First-principles data

We ran r2SCAN with spin–orbit coupling on Tl2TeBr6 (P4/mnc) and found that its r2SCAN band gap with spin-orbit coupling is 2.05 eV. When it is measured, the optical gap is 2.06 eV (optical). When CsAgZnS2 (Cmme) is calculated with r2SCAN with spin–orbit coupling, the r2SCAN band gap with spin-orbit coupling is 2.67 eV. Experimentally, CsAgZnS2 (Cmme) has a band gap of 2.12 eV (UV-vis diffuse reflectance). When CsCl-type NaH is calculated with r2SCAN with spin–orbit coupling, the r2SCAN band gap with spin-orbit coupling is 1.60 eV. When Rb2BaHg2Se4 (C2/m) is calculated with r2SCAN with spin–orbit coupling, the r2SCAN band gap with spin-orbit coupling is 1.11 eV.